DFT results

GaAlNP (P3m1), uniaxial [0001] strain of +3%
functional: r²SCAN
atomic volume: 16 Å^3/atom

ZrNb2AlB8 (P6/mmm)
functional: r²SCAN
atomic volume: 9 Å^3/atom

monoclinic calcium pyroniobate
functional: r²SCAN
atomic volume: 13 Å^3/atom
experimental value: volume 12.75 Å³/atom (diffraction)

CoB (cobalt monoboride) (Pnma)
functional: GGA-PBEsol
atomic volume: 8 Å^3/atom
experimental value: volume 7.86 Å³/atom (diffraction)